Simulation summary

IrBe2Al (space group Fm-3m) was studied in PBEsol, where its volumetric mass density equals 9.05 g/cm3, its energy above the convex hull of competing phases equals 288 meV/atom and its DOS at E_F equals 0.35 per eV per atom.
ZrZn₂ (space group P6/mmm, no. 191) was studied in r2SCAN, where its ⟨ε_2^inter⟩ (800–2500 nm) equals 19.
Within r2SCAN, RhSi (space group P2₁/c, no. 14) is found to have a reflectance at 450 nm of 47 %, a reflectance at 550 nm of 48 %, a reflectance at 633 nm of 50 % and a reflectance at 650 nm of 50 %.
Within r2SCAN, LuBi₂O₄I (space group P4/mmm, no. 123) is found to have a main component V_zz of the EFG tensor at Lu of -1.41 ×10²¹ V/m², an EFG asymmetry (Lu) of 0.00, a magnitude of the Lu quadrupole coupling constant of 119 MHz, a maximum lutetium nuclear quadrupole resonance (NQR) frequency of 25.5 MHz, a main component V_zz of the EFG tensor at Bi of -22.3 ×10²¹ V/m² and an EFG asymmetry (Bi) of 0.00.
Within r2SCAN+rVV10 with HSE06 band edges, Ir(111) bonded to KBr(001) is found to have an E_c − E_F at the interface of 2.93 eV.
RuGa₂ (space group Fddd, no. 70) (300 K) was studied in r2SCAN, where its 3rd-order/2nd-order force ratio in percent for thermal displacements with classical statistics equals 14, its percent 4-phonon contribution to τ⁻¹ of heat-carrying phonons equals 7 and its tunnelling contribution as a percentage of thermal conductivity equals 3.
Cd on Ag's site in Ag2CdSiSe4 (space group I-42m) (in the growth that favours it most) was studied in r2SCAN+rVV10 with HSE06 band edges, where its energy of formation for net charge +1 with the electron chemical potential at the VBM equals -0.43 eV and its energy of formation for net charge 0 with the electron chemical potential at the VBM equals 0.95 eV.
Within r2SCAN, MnCu6Al (space group P-6m2) is found to have an elastic stiffness C11 of 219 GPa, an elastic stiffness C12 of 136 GPa, an elastic stiffness C13 of 79.2 GPa, an elastic stiffness C33 of 275 GPa and an elastic stiffness C44 of 42.7 GPa.
In₂AlAs₂Sb (space group P3̄m1, no. 164) (under biaxial strain of -1% in the (0001) plane) was studied in MACE-MPA-0 (machine-learned potential), where its strain energy per atom equals 1.081 meV/atom and its mean in-plane normal stress in the tension-positive convention equals -0.736 GPa.
Within DD-r2SCANH with spin-orbit coupling, AgCuS (space group Cmcm, no. 63) is found to have a calculated energy band gap of 0.95 eV. In the lab, AgCuS (room-temperature orthorhombic (beta), Cmc21) shows a band gap of 0.9 eV (optical diffuse reflectance).
Within r2SCAN, AgScSe₂ (space group P4̄2₁m, no. 113) is found to have an electron effective mass m* of 1.20 m_0.
LiAlTe₂ (space group P3m1, no. 156) was studied in RPA@r2SCAN, where its ΔE_f equals -0.77 eV per atom.
Hf₂ZrPt₂ (space group P4/mbm, no. 127) was studied in r2SCAN, where its interband ε_2 at 3 eV equals 8.9 and its interband ε_2 at 5 eV equals 12.
Within r2SCAN+U, NiPtO₄ (space group Cmmm, no. 65) (600 K) is found to have a median group velocity of heat-carrying phonons along the direction of lowest thermal conductivity of 2.0 km s⁻¹ and a median lifetime of heat-carrying phonons along the direction of lowest thermal conductivity of 8.2 ps.
Within r2SCAN+rVV10 with HSE06 band edges, a Sn_In center in In₂TeSe₂ (space group I4₁md, no. 109) (defect formation energy minimized over growth conditions) (remark: further charges may be stable) is found to have an energy of formation for net charge +1 with the electron chemical potential at the VBM of -0.48 eV, an energy of formation for net charge 0 with the electron chemical potential at the VBM of 0.88 eV and an energy of formation for net charge -1 with the electron chemical potential at the VBM of 2.13 eV.
beta-Li₃TaO₄ (space group C2/c, no. 15) was studied in r2SCAN, where its modulus of rigidity equals 64.9 GPa, its Young's modulus equals 161 GPa, its transverse contraction ratio equals 0.24, its volumetric mass density equals 5.93 g/cm3, its bulk modulus equals 101 GPa and its universal elastic anisotropy index equals 1.1.